Simulation summary

r2SCAN+U+rVV10 predicts that NiAs2F12 (space group P-1) has a density-of-states mass m_d* for holes of 15 m_0, an effective density of states in the valence band at 300 K of 1.4e+21 per cm³ and an energy offset ΔE to the next same-spin valence band of 0.04 eV.

r2SCAN+rVV10 gives rhombohedral YOF (0001) grown on cubic Si (111) a smallest cross-interface atomic separation of 3.34 Å.

PBEsol+DMFT gives Co2N (space group Pnnm) a maximum long-time d-shell magnetic moment in the paramagnetic phase of 0.296 μB, a largest instantaneous d-shell moment m_inst of 1.548 μB and a quasiparticle mass enhancement 1/Z of 1.638.

r2SCAN predicts that SnPd4Sc (space group C2/m) has an average interband dielectric loss factor ε″ over the 800–2500 nm band of 36.

r2SCAN gives TmZr5 (space group P-62m) a G of 45 GPa and a modulus of elasticity in tension of 114 GPa.

r2SCAN+rVV10 predicts that the Be–Cu antisite pair in GaBe2CuTe4 (space group I-42m) (charge: 0) has a defect formation energy E_form of a closely spaced antisite pair of 0.18 eV.

r2SCAN gives Al7Au3Ca (space group R-3c) a relative change in cell parameter a (%) for a relative volume change of 1% of 0.38 and a % change in c per 1% change in cell volume of 0.24.

r2SCAN gives Sc2V3Si4 (space group P41212) a spin polarization at the Fermi level of -4 %.

vdW-DF2 gives 1T-PdSe2 (space group P-3m1) a formation energy from the elements of -0.25 eV/atom.

r2SCAN gives Cu3CoY8S4 (space group Cm) a density of states N(E) averaged over approximately E_F ± 0.4 eV of 0.610 states/eV per atom and a ΔE_mix vs. Cmcm Y2CuS and Cmcm Y2CoS of 21.18 meV atom⁻¹.

TASK predicts that ordered Al0.5Ga1.5Te5 (space group P1) has an effective mass of electrons of 0.45 m_0.

HSE06 predicts that chalcopyrite AgAlSe2 (space group I-42d) has a theoretical direct band gap of 2.31 eV and a theoretical SOC-corrected band gap of 2.27 eV. When it is measured, the band gap is 2.55 eV and the band gap is 2.55 eV (chalcopyrite).